DFT results

Task: estimate the r²SCAN result for ZrNi2Be2Si (zirconium nickel beryllium silicide) (P-62m, no. 189).
Answer: mass density 5.90 g cm⁻³, energy above the convex hull of competing phases 135 meV atom⁻¹, cohesive energy 5.07 eV atom⁻¹ and electronic DOS g(EF) 0.43 per eV per atom

Task: estimate the r²SCAN result for Li3SrAg2 intermetallic (P6/mmm, no. 191).
Answer: formation energy per atom -0.2 eV atom⁻¹

Q: What does r²SCAN give for MgZn12 intermetallic (I4/mmm, no. 139)?
A: The shear modulus of elasticity is 26 GPa and the elastic modulus is 71 GPa.

Task: estimate the Tersoff (force field) result for 3C-SiC (F-43m) (+0.5% biaxial strain in the (001) plane).
Answer: elastic strain energy 0.673 meV atom⁻¹ and half-trace of the in-plane stress tensor (compression negative) 2.072 GPa

In the lab, Pb (Fm-3m) at ambient pressure shows a Poisson's ratio of 0.44 (polycrystal, 295 K), a longitudinal speed of sound of 2160 m/s (rolled), a transverse speed of sound of 700 m/s (rolled) and a Debye temperature of 105 K (compiled low-temperature limit). In the lab, Pb (fcc, Fm-3m) at ambient pressure shows a C44 of 14.98 GPa (single crystal, 296 K).
Task: estimate the PBEsol result for face-centered cubic elemental lead (at a pressure of 2 GPa).
Answer: stiffness matrix element C44 23.31 GPa, isotropic Poisson ratio (VRH) 0.385, polycrystalline P-wave velocity 2.517 km/s, transverse sound velocity vt of the polycrystalline aggregate 1.088 km/s and Debye temperature (elastic) 119.2 K

Q: What does r²SCAN give for Ni2Mn3O8 (nickel manganese oxide) (R-3m, no. 166)?
A: The V/N is 11 Å³/atom.

Task: estimate the r²SCAN result for HfOsBe2 intermetallic (Fm-3m, no. 225).
Answer: magnetic moment 0.0 Bohr magnetons per atom

Task: estimate the r²SCAN+rVV10 result for HfFeRu4Ge2 (hafnium iron ruthenium germanide) (I4_1/amd, no. 141).
Answer: mass density 11.64 g cm⁻³, energy above the convex hull of competing phases 4 meV atom⁻¹, cohesive energy 6.29 eV atom⁻¹ and electronic DOS g(EF) 0.20 per eV per atom